Simulation summary

sodium europium chloride NaEuCl4 (P2/c, monoclinic) | hybrid DFT (HSE06) | computed E_g^dir 1.99 eV
GeSi2O6 (C2/c) | hybrid DFT (HSE06) | computed E_g^dir 6.82 eV
silver palladium fluoride Ag3PdF6 (P21/c, monoclinic) | DFT (r2SCAN) | computed E_g^dir 0.63 eV
MgSi2O5 (Pnna) | DFT (r2SCAN) | computed E_g^dir 5.65 eV
La2GeTe4 (I-42d) | hybrid DFT (HSE06) | computed E_g^dir 1.31 eV
Ac2Si2S7 (P41212, tetragonal) | hybrid DFT (HSE06) | computed E_g^dir 2.86 eV | computed fundamental gap including spin–orbit effects 2.85 eV | density 4.19 g/cm³ | E_compound − E_competing phases 129 meV per atom
β-NaFeO2-type LiGaS2 | hybrid DFT (HSE06) | computed E_g^dir 4.25 eV [experiment: band gap = 4.15 eV (orthorhombic Pna21, single crystal, optical absorption)]
La2B2C3 (C2/m) | hybrid DFT (HSE06) | computed E_g^dir 0.27 eV | computed fundamental gap including spin–orbit effects 0.27 eV | computed E_g^dir (with SOC) 0.27 eV
ErSb2O4Cl (P4/mmm, tetragonal) | hybrid DFT (HSE06) (remark: 4f levels left out) | computed E_g^dir 2.46 eV | computed fundamental gap including spin–orbit effects 1.73 eV | computed E_g^dir (with SOC) 2.44 eV
YPuNBr3 (C2/m, monoclinic) | hybrid DFT (HSE06) | computed E_g^dir 2.38 eV
KSb2O4(PO4) (C2/c) | DFT (r2SCAN) | computed E_g^dir 3.35 eV | computed fundamental gap including spin–orbit effects 3.30 eV
BaCeAsP (F-43m, cubic) | hybrid DFT (HSE06) | computed E_g^dir 0.95 eV